First-principles data

| crystal | symmetry | system | observed | method | volume [Å³ per atom] |
|---|---|---|---|---|---|
| triclinic C14H18Br2At2N2 | P-1 | at 1.5 GPa | - | DFT-r2SCAN | 11.4 |
| rhombohedral Rh | R-3m | - | Rh (Fm-3m): volume 13.75 Å³/atom (diffraction) | DFT-r2SCAN | 13.8 |
| LiFePO4 | Pnma | - | volume 10.39 Å³/atom (293 K, diffraction) | r2SCAN+U | 10.4 |
| hexagonal LaIrIn | P-62m | - | - | DFT-r2SCAN | 23.3 |
| CaFe2O4-type CaGa2O4 | - | - | CaGa2O4 (P21/c): volume 13.29 Å³/atom (diffraction) | DFT-r2SCAN | 10.3 |
| BaAu2Zn2 | P4/nmm | - | - | r2SCAN+rVV10 | 22.2 |
| MoIrCo2 | Ama2 | - | - | DFT-PBEsol | 12.3 |
| monoclinic Cu2In3Bi2 | C2/m | - | - | PET-MAD-S 1.6 (machine-learned potential) | 23.3 |
| tetragonal SrAuLiSi2 | I-4m2 | - | - | r2SCAN+SOC | 19.3 |
| orthorhombic Pt2InGa3 | Pmc2_1 | - | - | DFT-r2SCAN | 17.0 |
| monoclinic Na5Fe2(CO3)2(PO4)2 | Pm | - | - | r2SCAN+U | 12.0 |
| BaNi3Se4 | P21/c | - | - | DFT-r2SCAN | 21.9 |